We ran r2SCAN+rVV10 shifted to the HSE06 gap on Pb4RaSe5 (Immm, No. 71) and found that its refractive index in the long-wavelength limit is 3.47, its ε_inf is 12.0, its index of refraction at 589 nm is 4.47, its static electronic birefringence is 0.126, its refractive-index anisotropy at 589 nm is 0.436 and its absorption threshold for vertical transitions at α = 1 μm⁻¹ is 1.61 eV. We ran r2SCAN shifted to the HSE06 gap + SOC on Bi3BO6 (Pnma, No. 62) and found that its refractive index in the long-wavelength limit is 2.36, its ε_inf is 5.55, its index of refraction at 589 nm is 2.50, its static electronic birefringence is 0.105, its refractive-index anisotropy at 589 nm is 0.133 and its ν_d is 11. When PdAgCsCl6 (P312, No. 149) is calculated with r2SCAN+rVV10 shifted to the HSE06 gap, the refractive index in the long-wavelength limit is 2.02, the ε_inf is 4.07, the static electronic birefringence is 0.158, the refractive-index anisotropy at 589 nm is 1.053, the absorption threshold for vertical transitions at α = 1 μm⁻¹ is 1.79 eV and the calculated excess of the optical onset over the energy gap is 0.05 eV. We ran r2SCAN+rVV10 shifted to the HSE06 gap on K2NaNbSe4 (I-42m) and found that its refractive index in the long-wavelength limit is 2.32, its ε_inf is 5.36, its index of refraction at 589 nm is 2.60, its static electronic birefringence is 0.029, its refractive-index anisotropy at 589 nm is 0.017 and its absorption threshold for vertical transitions at α = 1 μm⁻¹ is 2.31 eV. We ran r2SCAN shifted to the HSE06 gap on Mo3Bi2O12 (C2/c, No. 15) and found that its refractive index in the long-wavelength limit is 2.28, its ε_inf is 5.21, its index of refraction at 589 nm is 2.38, its static electronic birefringence is 0.130, its refractive-index anisotropy at 589 nm is 0.156 and its ν_d is 18. When Hg2SbF5 (P1, No. 1) is calculated with r2SCAN+rVV10 shifted to the HSE06 gap, the refractive index in the long-wavelength limit is 2.04, the ε_inf is 4.18, the index of refraction at 589 nm is 2.19, the static electronic birefringence is 0.620, the refractive-index anisotropy at 589 nm is 0.860 and the absorption threshold for vertical transitions at α = 1 μm⁻¹ is 3.15 eV. When ZnOHF (Pnma, No. 62) is calculated with r2SCAN shifted to the HSE06 gap, the refractive index in the long-wavelength limit is 1.61, the ε_inf is 2.58, the index of refraction at 589 nm is 1.62, the static electronic birefringence is 0.018, the refractive-index anisotropy at 589 nm is 0.022 and the ν_d is 65. When Rb2LiCu3F12 (R-3m) is calculated with r2SCAN shifted to the HSE06 gap, the refractive index in the long-wavelength limit is 1.72, the ε_inf is 2.95, the index of refraction at 589 nm is 1.82, the static electronic birefringence is 0.053, the refractive-index anisotropy at 589 nm is 0.108 and the ν_d is 7.0. We ran r2SCAN shifted to the HSE06 gap on Rb2Si2O5 (C2/c, No. 15) and found that its refractive index in the long-wavelength limit is 1.53, its ε_inf is 2.35, its index of refraction at 589 nm is 1.54, its static electronic birefringence is 0.010, its refractive-index anisotropy at 589 nm is 0.010 and its ν_d is 69. We ran r2SCAN shifted to the HSE06 gap on PuZn2HgO6 (P1, No. 1) and found that its refractive index in the long-wavelength limit is 2.17, its ε_inf is 4.70, its index of refraction at 589 nm is 2.29, its static electronic birefringence is 0.190, its refractive-index anisotropy at 589 nm is 0.204 and its absorption threshold for vertical transitions at α = 1 μm⁻¹ is 2.55 eV. When VO3 (C2/m, No. 12) is calculated with r2SCAN+rVV10 shifted to the HSE06 gap, the refractive index in the long-wavelength limit is 2.03, the ε_inf is 4.13, the index of refraction at 589 nm is 2.12, the static electronic birefringence is 0.103, the refractive-index anisotropy at 589 nm is 0.089 and the absorption threshold for vertical transitions at α = 1 μm⁻¹ is 3.72 eV. We ran r2SCAN+rVV10 shifted to the HSE06 gap on SmPrCl3 (C2/m, No. 12) and found that its refractive index in the long-wavelength limit is 2.81, its ε_inf is 7.92, its index of refraction at 589 nm is 2.11, its static electronic birefringence is 0.287, its refractive-index anisotropy at 589 nm is 1.308 and its absorption threshold for vertical transitions at α = 1 μm⁻¹ is 1.12 eV. We ran r2SCAN shifted to the HSE06 gap on TaCsTeO6 (P312, No. 149) and found that its refractive index in the long-wavelength limit is 1.78, its ε_inf is 3.18, its index of refraction at 589 nm is 1.82, its static electronic birefringence is 0.096, its refractive-index anisotropy at 589 nm is 0.108 and its ν_d is 34. We ran r2SCAN+U shifted to the HSE06 gap on Ti5Pb5O14 (P1, No. 1) and found that its refractive index in the long-wavelength limit is 2.64, its ε_inf is 6.97, its index of refraction at 589 nm is 3.05, its static electronic birefringence is 0.107, its refractive-index anisotropy at 589 nm is 0.338 and its absorption threshold for vertical transitions at α = 1 μm⁻¹ is 1.45 eV. Measurements on SiO2 (P41212) find a refractive index of 1.487 (low-cristobalite, at 589 nm, 298 K, synthetic, mean index, white light, immersion), an electronic permittivity of 2.2 (along c) and a size of the birefringence of 0.003 (α-cristobalite, at 589 nm, approximate value). We ran r2SCAN shifted to the HSE06 gap on alpha-cristobalite SiO2 (P4_12_12, No. 92) and found that its refractive index in the long-wavelength limit is 1.47, its ε_inf is 2.16, its index of refraction at 589 nm is 1.48, its static electronic birefringence is 0.006, its refractive-index anisotropy at 589 nm is 0.006 and its ν_d is 91. When PaPdNaTe3 (Cmcm, No. 63) is calculated with r2SCAN+rVV10 shifted to the HSE06 gap, the refractive index in the long-wavelength limit is 3.36, the ε_inf is 11.3, the index of refraction at 589 nm is 3.32, the static electronic birefringence is 0.551, the refractive-index anisotropy at 589 nm is 0.736 and the absorption threshold for vertical transitions at α = 1 μm⁻¹ is 1.25 eV. When ErHo3Cs4Se8 (R-3m, No. 166) is calculated with r2SCAN+rVV10 shifted to the HSE06 gap, the refractive index in the long-wavelength limit is 2.29, the ε_inf is 5.24, the index of refraction at 589 nm is 2.43, the static electronic birefringence is 0.065, the refractive-index anisotropy at 589 nm is 0.092 and the absorption threshold for vertical transitions at α = 1 μm⁻¹ is 3.31 eV. We ran r2SCAN shifted to the HSE06 gap on Ba2PuO6H (P1, No. 1) and found that its refractive index in the long-wavelength limit is 2.00, its ε_inf is 4.02, its index of refraction at 589 nm is 2.08, its static electronic birefringence is 0.108, its refractive-index anisotropy at 589 nm is 0.091 and its ν_d is 15. We ran r2SCAN+U shifted to the HSE06 gap on quadruple perovskite Al4Mn3YO12 and found that its refractive index in the long-wavelength limit is 2.03, its ε_inf is 4.11, its index of refraction at 589 nm is 2.08, its ν_d is 29, its absorption threshold for vertical transitions at α = 1 μm⁻¹ is 4.49 eV and its calculated excess of the optical onset over the energy gap is 0.08 eV. When C9H5N3 (P2_1/c, No. 14) is calculated with r2SCAN+rVV10 shifted to the HSE06 gap, the refractive index in the long-wavelength limit is 1.95, the ε_inf is 3.82, the index of refraction at 589 nm is 2.08, the static electronic birefringence is 0.646, the refractive-index anisotropy at 589 nm is 0.798 and the ν_d is 8.7. We ran r2SCAN shifted to the HSE06 gap on NaRb5F6 (C2/m, No. 12) and found that its refractive index in the long-wavelength limit is 1.43, its ε_inf is 2.04, its index of refraction at 589 nm is 1.43, its static electronic birefringence is 0.001, its refractive-index anisotropy at 589 nm is 0.001 and its ν_d is 93. When K2MnPo2 (Ibam) is calculated with r2SCAN+rVV10 shifted to the HSE06 gap, the refractive index in the long-wavelength limit is 2.31, the ε_inf is 5.36, the index of refraction at 589 nm is 2.58, the static electronic birefringence is 0.113, the refractive-index anisotropy at 589 nm is 0.163 and the absorption threshold for vertical transitions at α = 1 μm⁻¹ is 2.48 eV. We ran r2SCAN shifted to the HSE06 gap on MoZnMg2O6 (R3, No. 146) and found that its refractive index in the long-wavelength limit is 2.10, its ε_inf is 4.40, its index of refraction at 589 nm is 2.17, its static electronic birefringence is 0.160, its refractive-index anisotropy at 589 nm is 0.187 and its ν_d is 19. We ran r2SCAN+U shifted to the HSE06 gap on ZnFeCrO4 (Imma) and found that its refractive index in the long-wavelength limit is 2.13, its ε_inf is 4.52, its index of refraction at 589 nm is 2.21, its static electronic birefringence is 0.008, its refractive-index anisotropy at 589 nm is 0.014 and its absorption threshold for vertical transitions at α = 1 μm⁻¹ is 3.10 eV.